| Compound | Space group | System | Method | Remark | Result | measured |
|---|---|---|---|---|---|---|
| Na5CaTaP4 | #9 | - | HSE | - | calculated band gap Eg 2.09 eV | - |
| ordered K0.5Na0.5BiTi2O6 | #38 | - | r²SCAN shifted to the HSE06 gap | - | RI at 589 nm (along a) 2.22; refractive index n along [010] at λ = 589 nm 2.22; real part of the refractive index for E ∥ c at 589 nm 2.25 | - |
| SrO2 (strontium peroxide) | #139 | p-type transport | HSE06 + SOC | - | thermopower at 300 K for a doping level of 1e+18 cm⁻³ 702 μV/K; thermopower at 300 K for a doping level of 1e+19 cm⁻³ 504 μV/K; thermopower at 300 K for a doping level of 1e+20 cm⁻³ 309 μV/K; thermopower at 300 K for a doping level of 1e+21 cm⁻³ 136 μV/K | - |
| defect chalcopyrite mercury gallium selenide | #82 | neutral vacant Ga site | r²SCAN | - | change in net magnetic moment per vacancy 1 Bohr magnetons | - |
| LiF (lithium fluoride) | #225 | - | r²SCANh | without LO-TO splitting | highest Γ-point phonon frequency 322 cm-1 | highest zone-centre phonon = 305.2 cm⁻¹ |
| Sc4As3S | #65 | (001) plane strained biaxially by +1% | GGA-PBEsol | - | lowest zone-center optical phonon frequency (negative if imaginary) 111.3 cm-1 | - |
| Ca2(PO4)Br | Pbcm | - | HSE | - | calculated band gap Eg 5.91 eV | - |
| NbIrGa | #189 | - | r²SCAN | - | reflectivity (450 nm) 57 %; reflectivity (550 nm) 56 %; reflectivity (633 nm) 55 %; reflectivity (650 nm) 55 % | - |
| RbPbAuS2 | #67 | - | r²SCAN+rVV10 shifted to the HSE06 gap | - | calculated excess of the optical onset over the energy gap 0.59 eV; threshold energy for direct absorption of 10 per micrometer 2.89 eV; α_dir(589 nm) 0.64 per μm; ideal PCE at 0.5 μm absorber thickness (direct transitions only) 10.9 % | - |
| VPt | #123 | (001) plane strained biaxially by -1% | WC | - | lowest zone-center optical phonon frequency (negative if imaginary) 174.7 cm-1 | - |
| Ba2SiO4 | Pnma | - | r²SCAN | - | energy above hull (E_hull) 104 meV atom⁻¹; cohesion energy 6.03 eV atom⁻¹; density 4.65 g/cm3 | density = 5.4 g/cm³ |
| SiSeS | #46 | at 600 kelvin | r²SCAN+rVV10 | - | phonon frequency below which 50% of the heat is carried for a grain size of 100 nm 80 cm-1; phonon frequency below which 90% of the heat is carried for a grain size of 100 nm 256 cm-1 | - |
| PrGeSi | #74 | - | r²SCAN | - | modulus of elasticity in shear 21 GPa; Young's modulus (Y) 58 GPa | - |
| HfSn3S6Se2 | R-3m | - | GGA-PBEsol | - | bulk modulus 39 GPa | - |
| CsOH (cesium hydroxide) | #11 | - | r²SCAN+rVV10 | - | electron effective mass along a direction 4° from the reciprocal axis c* 0.37 mₑ; conduction-band effective mass at 4° from the a axis 0.40 mₑ; electron m* (∥ b) 0.41 mₑ | - |
| Nb2NiGa3 | #194 | - | r²SCAN | - | average imaginary part of the interband relative permittivity (800–2500 nm) 41 | - |